First-principles data

Na2P3 (space group Fmmm)
functional: r²SCAN
volume per atom: 22.0 A^3/atom

In2Te5(I)
functional: r2SCAN+rVV10
distance to the convex hull: 0.0 meV per atom
cohesive energy per atom: 2.85 eV per atom
density: 5.87 g/cc
SOC-corrected formation energy: -0.301 eV per atom
measured: In2Te5 (phase not stated): formation enthalpy = -191.7 kJ/mol

AgPtTa6 (space group Pm-3)
functional: PET-OMAD-S (machine-learned potential)
formation energy: -0.10 eV per atom

Al9ErNi3 (space group R32)
functional: r²SCAN
DOS at the Fermi level: 0.17 per eV per atom

Na4O12Si3Sn2 (space group R-3c)
functional: r²SCAN
√⟨u_c²⟩ of Na at 298 K: 0.179 Å
u_rms,⊥c(Na, 298 K): 0.121 Å
√⟨u_c²⟩ of Sn at 298 K: 0.058 Å
u_rms,⊥c(Sn, 298 K): 0.060 Å
√⟨u_c²⟩ of Si at 298 K: 0.073 Å
u_rms,⊥c(Si, 298 K): 0.060 Å

BaMgS2 (space group Pmmn), electrons
functional: r2SCAN with spin–orbit coupling
thermoelectric power (TEP) at 600 K with doping of 1e+18 per cubic centimetre: -500 uV/K
thermoelectric power (TEP) at 600 K with doping of 1e+19 per cubic centimetre: -304 uV/K
thermoelectric power (TEP) at 600 K with doping of 1e+20 per cubic centimetre: -128 uV/K

Ba3P3Zn (space group Cmce)
functional: r2SCAN+rVV10
average QTAIM atomic volume of Ba: 29.0 Å3
average QTAIM atomic volume of Zn: 13.5 Å3
average QTAIM atomic volume of P: 36.8 Å3

Nb3S (space group I-42m)
functional: r²SCAN
reflectivity at 450 nm: 60 %
reflectivity at 550 nm: 60 %
reflectivity at 633 nm: 62 %
reflectivity at 650 nm: 63 %

I6Rb2Re(111) surface (space group Fm-3m), 6.5 Å thick film
functional: r²SCAN
remark: not the ground state
γ_surf: 0.06 J/m^2

HfO2 (space group Pca21), Si on Hf's site next to interstitial O
functional: r²SCAN
remark: the host may rearrange around O_i(+2)
binding energy (Si_{Hf}[0] + O_{i}[2+] → (Si_{Hf}-O_{i})[2+], energy cost of separating the pair): 1.31 eV

Ce3InS8Tl3 (space group R-3m)
functional: HSE
magnitude of the largest Ce magnetic moment within atomic spheres: 0.98 Bohr magnetons

BeKLiTe2 (space group P3m1)
functional: PET-OMAD-S+D3(BJ) (machine-learned potential)
bulk modulus B0: 33 GPa

Ba2CrNbO6 (space group Fm-3m)
functional: r2SCAN+U
formation energy: -3.11 eV per atom

a-As35Se65
functional: r2SCAN with HSE06's shift
remark: a learned potential made the glass
index of refraction (n) for 1550 nm light: 2.746

Pmc21 InGaN2(100) [wurtzite (11-20)] on F-43m ZnS(110)
functional: r2SCAN+rVV10 with HSE06 band edges
VBM of InGaN2 relative to ZnS: 0.09 eV
CBM of InGaN2 relative to ZnS: -1.72 eV

FeNiO6Sr2 (space group Fm-3m), Va_{Fe}[0] center, 40-atom host supercell
functional: HSE
remark: doubtful
net μ_spin per cell: 16.77 Bohr magnetons

O5Ti4(001) surface (space group I4/m), slab: large
functional: RPBE
DFT (RPBE) adsorption energy for H*: -0.10 eV

ordered PbI1.5Br0.5 (space group P6_3mc)
functional: r2SCAN+rVV10
me*: 0.49 m_e

O6SbScTi (space group P-31c), F_{O} center
functional: r2SCAN with HSE06 band edges
(0/1+) charge transition level above the VBM: 3.62 eV
(0/1+) charge transition level below the CBM: 0.81 eV
(1-/0) charge transition level above the VBM: 3.80 eV
(1-/0) charge transition level below the CBM: 0.63 eV

Cl4Mn3Te2 (space group P2_1/c)
functional: r2SCAN+rVV10
bulk modulus B0: 25 GPa

Sb2Te2Se (space group R3m)
functional: r2SCAN+rVV10
slope of ω(P) for the highest-energy phonon: 2.4 cm-1/GPa
mode gamma of the highest-energy phonon: 0.40
lowest mode Grüneisen constant from 50 cm-1 upwards: 0.2
K0: 31 GPa
measured: Sb2Te2Se (R-3m): bulk modulus = 44 GPa (powder, high-pressure X-ray diffraction)

ErRu2Si2 (space group I4/mmm)
functional: r²SCAN
reflectivity at 450 nm: 39 %
reflectivity at 550 nm: 46 %
reflectivity at 633 nm: 46 %
reflectivity at 650 nm: 46 %

AsC2Cr4Ga (space group P-6m2)
functional: r²SCAN
Cr 3d partial density of states at the Fermi level per eV per Cr atom: 0.58
Ga 4s partial density of states at the Fermi level per eV per Ga atom: 0.010
Ga 4p partial density of states at the Fermi level per eV per Ga atom: 0.14
C 2p partial density of states at the Fermi level per eV per C atom: 0.096
As 4s partial density of states at the Fermi level per eV per As atom: 0.033
As 4p partial density of states at the Fermi level per eV per As atom: 0.31

La3Mg2Ga9 (space group Immm)
functional: r²SCAN
Im ε_inter at ħω = 3 eV: 19
Im ε_inter at ħω = 5 eV: 6.7